Simulation summary

AgInTe2 (#33) by r²SCAN+rVV10 => gap slope with pressure 51.7 meV/GPa, calculated gap slope with log volume -2.27 eV, calculated least direct gap slope with log volume -2.27 eV, hydrostatic bulk modulus 44.0 GPa [experiment: AgInTe2 (I-42d): bulk modulus = 34.01 GPa (powder)]
double perovskite Sr2AlTaO6 (Fm-3m) by DFT (LDA) (remark: doubtful: it includes the strain energy of another functional's geometry) => energy of formation -3.52 eV per atom
Ba3Cr2O8 (#5) by r²SCAN+U => nearest neighbours (Cr–O) 1.68 Å, nearest neighbours (Ba–O) 2.63 Å
Mg30MnFeO32 (#47) by r²SCAN+U => rms displacement at 298 K (Fe, a) 0.063 Å, rms displacement at 298 K (Fe, b) 0.059 Å, rms displacement at 298 K (Fe, c) 0.059 Å, rms displacement at 298 K (O, a) 0.063 Å, rms displacement at 298 K (O, b) 0.063 Å, rms displacement at 298 K (O, c) 0.063 Å
ordered In0.75Al0.25As0.5Sb0.5 (#6), Cd substitutional on In (Cd_In) (site 3 of 3), 1-in-12 replacement by DFT-HSE06 => calculated widest gap near the Fermi level 0.248 eV, calculated gap between filled and empty levels 0.000 eV
C3I3N3 (#167), 3 GPa by HSE06+D3 (remark: doubtful) => hole mass (harmonic mean over directions) 2.116 m_e
Ba2MgPd3Sn4 (#115) by DFT-r2SCAN => electrons per atom (filled shells, Ba 5p) 6.0, band centre from the Fermi level (filled shells, Ba 5p) -13.39 eV, electrons per atom (filled shells, Pd 4d) 9.4, band centre from the Fermi level (filled shells, Pd 4d) -2.98 eV, electrons per atom (filled shells, Sn 5s) 1.6, band centre from the Fermi level (filled shells, Sn 5s) -7.20 eV
TeO3 (#182) by DFT-r2SCAN => mean on site force constant (Te) 646 N/m, mean on site force constant (O) 244 N/m
RbKLiAs (P21/m) by rev-vdW-DF2 => mean electron mass 0.14 electron masses
Cs2KPaS4 (#10) by r²SCAN+rVV10 => mean electron mass 6.80 electron masses
ZrV2Se4 (#8) by r²SCAN shifted to the HSE06 gap => refractive index at 589 nm (at 51° from a) 3.28, refractive index at 589 nm (at 3° from b) 3.38, refractive index at 589 nm (at 24° from c) 4.02
Si5Se7 (#12) by DFT-r2SCAN (remark: doubtful: it relaxed to a cell whose proportions differ from the given one's by over 8%) => lowest optical phonon at the zone centre (negative if imaginary) 26.36 cm⁻¹
Y2NiSb2 (#194) by DFT-r2SCAN => resistivity times mean free path along worst axis 89.0 ×10⁻¹⁶ Ω m²
t-HfO2, free holes by PBEsol on HSE06 bands + spin-orbit coupling (remark: The mobility isn't shown to be converged with the carriers' mesh of wavevectors; Its two meshes differ by a factor of 1.5 or more, so the mobility and what follows from it may be far off; At their thermal speed the carriers would travel less than 0.5 nm between collisions, so transport in bands, which the calculation assumes, doesn't hold) => drift mobility at 300 K (a) 4.8 cm²/(V s), drift mobility at 300 K (c) 2.3 cm²/(V s)
chalcopyrite CuBS2(110)/hexagonal K3As(10-11) by r²SCAN+rVV10 with HSE06 band edges => valence offset (film less substrate) -1.50 eV, conduction offset (film less substrate) 0.506 eV
Y4Ti3GeO14 (#166), vacant Ge site (Va_Ge), defect formation energy minimized over growth conditions by r²SCAN with HSE06 band edges => formation energy with Fermi level at valence band top (charge -4) 12.81 eV
PbAl2Te4 (#125) by AMSET without the carriers' screening of phonons (r²SCAN's bands fitted to HSE06's, with spin-orbit coupling) => share of polar phonons in the pure crystal's scattering of electrons at 600 K 99 %, ratio of the best axis's peak power factor with electrons at 600 K by AMSET to the worst axis's at that doping 1.3, peak power factor with electrons at 600 K by AMSET along the best axis 3.8 μW/(cm K²), conductivity with 10¹⁹ electrons per cm³ at 600 K by AMSET 58 S/cm, mobility with 10¹⁹ electrons per cm³ at 600 K by AMSET 36 cm²/(V s)
Ca9Bi3N2 (P-3m1), (11-20) surface by DFT-r2SCAN => work function 2.83 eV
MgGeAs2O8 (#12) by DD-RSH-CAM => calculated band gap 6.23 eV
LaAuZnGa2 (#119) by DFT-r2SCAN => reflectance (450 nm) 52 %, reflectance (550 nm) 53 %, reflectance (633 nm) 50 %, reflectance (650 nm) 49 %
BiNiIn2S6 (#11) by r²SCAN+rVV10 => shear modulus 18.4 GPa, Young's modulus 47.8 GPa, Poisson ratio 0.30, density 4.80 g/cm³, hydrostatic bulk modulus 37.9 GPa, universal anisotropy index 1.4
Cu3PSe3S (Cm), at 300 K by DFT-r2SCAN => cubic forces at classical thermal displacements percent of harmonic 23, four phonon percent of heat carrying phonons scattering 12, tunnelling percent of conductivity 4
X1-La2SiO5(100)/tetragonal RbAlF4(001) by r²SCAN+rVV10 with HSE06 band edges => valence offset (film less substrate) 2.37 eV, conduction offset (film less substrate) -1.04 eV
Na7CN2 (#12) by DFT-r2SCAN => density 1.36 g/cm³, energy above competing phases 34 meV/atom, cohesive energy 2.73 eV/atom, states at Fermi level 0.22 per eV per atom
Fe4Se5 (#63) by DFT-r2SCAN (remark: not the ground state; doubtful: it relaxed to a cell whose proportions differ from the given one's by over 8%) => volume 18.8 Å³ per atom
Mg3Au4Al2 (#12) by DFT-r2SCAN => bulk modulus 93 GPa
FeCo3Au3 (#8) by DFT-r2SCAN => density of states within about 0.2 eV of the Fermi level 0.554 states/eV per atom, spin polarisation near the Fermi level -54.31 %, largest spin moment on one atom 3.155 μB
AgIn3Sb2Te2 (P-4m2), at 600 K by r²SCAN+rVV10 => median free path (heat carriers) 12 nm, median speed (heat carriers) 1.5 km/s, median lifetime (heat carriers) 7.5 ps
SmAgAs2 (#129) by DFT-r2SCAN => interband ε2 (3 eV) 10, interband ε2 (5 eV) 8.5
Mg6In8Ga (#148) by DFT-r2SCAN => nearest neighbours (Mg–Ga) 2.86 Å, nearest neighbours (Mg–In) 2.97 Å
Ruddlesden–Popper Sr3Ti2O7, electron transport by HSE06 + spin-orbit coupling => Seebeck coefficient at 300 K (doping 1e+18 per cm³) -512 μV/K, Seebeck coefficient at 300 K (doping 1e+19 per cm³) -315 μV/K, Seebeck coefficient at 300 K (doping 1e+20 per cm³) -135 μV/K, Seebeck coefficient at 300 K (doping 1e+21 per cm³) -25 μV/K
CaCoN (#131), calculated at 300 K by DFT-r2SCAN => median speed (heat carriers along the best direction) 3.3 km/s, median lifetime (heat carriers along the best direction) 6.7 ps